Simulation summary

[DFT (PBEsol)] antiperovskite Ca3NGe (remark: without LO-TO splitting): highest phonon wavenumber at q = 0 (without LO–TO splitting) = 348 cm-1
[rSCAN] half-Heusler TiPdGe (remark: without LO-TO splitting): highest phonon wavenumber at q = 0 (without LO–TO splitting) = 250 cm-1
[PET-OMat-S+D3(BJ) (machine-learned potential)] GaAl2P2As (space group I-4m2) (remark: without LO-TO splitting): highest phonon wavenumber at q = 0 (without LO–TO splitting) = 445 cm-1
[PET-OMAD-S (machine-learned potential)] fergusonite LaNbO4 (space group C2/c) (remark: without LO-TO splitting): highest phonon wavenumber at q = 0 (without LO–TO splitting) = 760 cm-1; vs experimental value: highest zone-centre phonon 803 cm⁻¹ (at room temperature, by Raman spectroscopy, on a polycrystal)
[PET-OMAD-S (machine-learned potential)] MgHgZnTe3 (space group P3m1) (remark: without LO-TO splitting): highest phonon wavenumber at q = 0 (without LO–TO splitting) = 260 cm-1
[PET-OMAD-S (machine-learned potential)] Co2ZrSi2 (space group I4/mmm), at 5 GPa (remark: without LO-TO splitting): highest phonon wavenumber at q = 0 (without LO–TO splitting) = 535 cm-1
[CHGNet 0.3.0+D3(BJ) (machine-learned potential)] CaMg2N2 (space group P-3m1) (remark: without LO-TO splitting): highest phonon wavenumber at q = 0 (without LO–TO splitting) = 432 cm-1
[DFT (PBEsol)] wurtzite CdS (remark: without LO-TO splitting): highest phonon wavenumber at q = 0 (without LO–TO splitting) = 296 cm-1; vs experimental value: CdS (F-43m): highest zone-centre phonon 246 cm⁻¹ (film, 4.1 nm, 100 K, in situ resonant Raman)